HSE06, with the vacuum from r2SCAN+rVV10 run on rhombohedral PbGeO3 (0001) surface (space group R-3, no. 148), against: CdTe finished: surface ionisation energy by HSE06 = 5.20 eV, surface electron affinity by HSE06 = 1.33 eV
DFT-PBEsol run on HgPbF4 (space group P4/mmm) (remark: doubtful: the cell and its end members may not have kept one structure) finished: energy of mixing from PbF2 and HgF2 in the Fm-3m structure = -6.804 meV/atom
optB88-vdW run on epsilon-FeSi (space group P213, no. 198) finished: calculated band gap = 0.20 eV; vs measured: band gap 0.06 eV (electrical transport)
DFT-r2SCAN run on monoclinic Pb3SI3Br (space group P21/m, no. 11) finished: least direct gap in r2SCAN, from whose bands the model starts = 2.34 eV
DFT-PBEsol run on tetragonal MgRhGa (space group P4/nmm, no. 129) finished: net moment = 0.00 μB/atom
PBEsol+D3 run on GaN, biaxially strained by -0.75% in the (0001) plane finished: energy relative to the unstrained cell = 2.041 meV/atom, mean in-plane stress, positive in tension = -3.336 GPa
r2SCAN+rVV10 run on tetragonal Sr4In2N (space group I41/amd, no. 141) finished: density = 4.76 g/cm³, energy above competing phases = -27 meV/atom, cohesive energy = 3.22 eV/atom, states at Fermi level = 0.43 per eV per atom; vs measured: density 4.69 g/cm³ (tetragonal, calculated from X-ray cell)
r2SCAN+rVV10, for the best-conducting or the mean polarisation run on orthorhombic YTeSe (space group Immm, no. 71) finished: photon energy at which transitions between bands give an ε2 of 1 for the best-conducting or the mean polarisation = 0.37 eV, energy of the lowest plasmon for the best-conducting or the mean polarisation = 2.49 eV
PBEsol on HSE06 bands + SOC run on B3 ZnO finished: electron mobility at 300 K (mean over directions) = 313.9 cm²/(V s); vs measured: ZnO (zincite, P63mc): electron mobility 200 cm²/(V s) (lattice mobility)
PBEsol+DMFT at 600 K, paramagnetic run on La2Mn2SiO7 (space group P-421m), double counting: following, kelvin: 600 finished: paramagnet's gap by DMFT = 3.4 eV, paramagnet's largest lasting local moment along one axis by DMFT = 4.8 μB, largest instantaneous local moment along one axis by DMFT = 4.78 μB
DFT-r2SCAN run on orthorhombic Rb2Mn2Co2H13 (space group Imm2, no. 44) finished: density = 3.92 g/cm³, cohesive energy = 2.58 eV/atom, states at Fermi level = 0.10 per eV per atom
DFT-PBE run on tetragonal YZrSb (space group P4/nmm, no. 129) finished: volume = 25.5 Å³/atom
r2SCAN+U run on monoclinic MnTiF7 (space group C2/c, no. 15) finished: volume = 14.5 Å³/atom
RPBE run on trigonal CoNiAs2 (10-10) surface (space group P-3m1, no. 164) finished: adsorption energy of H by RPBE = 0.05 eV
DFT-r2SCAN run on Ba5GeO3 (space group Cmcm) finished: density = 5.61 g/cm³, energy above competing phases = 117 meV/atom, cohesive energy = 4.46 eV/atom, states at Fermi level = 0.24 per eV per atom
DFT-PBE run on orthorhombic LiCaBi (space group Pnma, no. 62) finished: energy of formation = -0.82 eV/atom
r2SCAN+U+rVV10 run on tetragonal MnF2 (space group I41/amd, no. 141) finished: volume = 14.7 Å³/atom; vs measured: MnF2 (P42/mnm): volume 13.10 Å³/atom (diffraction)
HSE06 with spin-orbit coupling run on YMgTl (space group F-43m) finished: calculated band gap = 0.38 eV
r2SCAN, of the electrons alone, at long wavelengths run on orthorhombic CsHgScSe3 (space group Cmcm, no. 63) finished: refractive index = 2.496, birefringence = 0.648
Boltzmann equation in PET-MAD, on a structure that the potential relaxed and DFT didn't run on SrZn2N2 (space group P-3m1), temperature: 300 finished: mean lattice thermal conductivity at 300 K by the Boltzmann equation in a learned potential = 9.25 W/(m K), lattice thermal conductivity in its best direction at 300 K by the Boltzmann equation in a learned potential = 9.67 W/(m K), lattice thermal conductivity in its worst direction at 300 K by the Boltzmann equation in a learned potential = 9.04 W/(m K), ratio of the best direction's lattice thermal conductivity to the worst's at 300 K by the Boltzmann equation in a learned potential = 1.07, mean lattice thermal conductivity with one isotope of each element at 300 K by the Boltzmann equation in a learned potential = 9.51 W/(m K), mean width of the phonons, as a share of their frequency, at 300 K by the Boltzmann equation in a learned potential = 2.9 %
DFT-r2SCAN run on Rb4Fe10O17 (space group P-1) finished: density = 4.48 g/cm³, energy above competing phases = 50 meV/atom, cohesive energy = 4.85 eV/atom, states at Fermi level = 0.17 per eV per atom
DFT-PBEsol run on tetragonal NaBe2As2 (space group I4/mmm, no. 139), wavelength: 633, thickness: 10 finished: redness a* = 17, yellowness b* = 50, chroma C* = 53, share of sunlight that a flat surface absorbs = 43 %, transmittance of daylight through a film 10 nm thick = 81 %, width of the hyperbolic range of photon energy = 2.00 eV
DFT-r2SCAN run on LiCuS (space group P42/mmc), (101) surface, 9.5 Å film finished: calculated band gap = 1.17 eV; vs measured: LiCuS (phase not stated): optical gap 2.0 eV (assuming indirect transition, sputtered film, optical transmission and reflection)
r2SCAN+rVV10 run on mackinawite (FeS) (space group P4/nmm, no. 129) finished: density = 3.97 g/cm³, cohesive energy = 4.53 eV/atom; vs measured: density 4.3 g/cm³ (mackinawite, natural mineral, minor Ni, calculated from X-ray cell); FeS (phase not stated): cohesive energy 792 kJ/mol (heats of formation)
r2SCAN+rVV10 run on orthorhombic RbCuO2 (space group Cmcm, no. 63) finished: density = 3.98 g/cm³, energy above competing phases = -61 meV/atom, cohesive energy = 3.82 eV/atom
Stillinger-Weber (force field) run on trigonal Zn2SSe (space group P3m1, no. 156), (0001) biaxial strain, ε∥ = +1.6%, ε⊥ = 0 finished: lowest optical phonon at the zone centre (negative if imaginary) = 97.67 cm⁻¹
a fit to the RPA's screening (on r2SCAN's bands) run on orthorhombic Cs2(NO2)Cl (space group Pmm2, no. 25) finished: inverse range of the screening = 1.30 Å⁻¹
r2SCAN+U run on tetragonal Rb3U4O12 (space group P4mm, no. 99) finished: density = 7.32 g/cm³
DFT-PBEsol run on tetragonal Ti2CuAl (space group P4/mmm, no. 123) finished: bulk modulus = 131 GPa
DFT-r2SCAN run on tetragonal BaSrIrH5 (space group P-4m2, no. 115) finished: energy of formation = -0.67 eV/atom
r2SCAN, for the best-conducting or the mean polarisation run on Sc2Rh6C (space group Fm-3m) finished: energy of the lowest plasmon for the best-conducting or the mean polarisation = 9.95 eV
r2SCAN+D4 run on monoclinic SbN2S2Cl5 (space group C2/m, no. 12) finished: density = 2.22 g/cm³, energy above competing phases = 284 meV/atom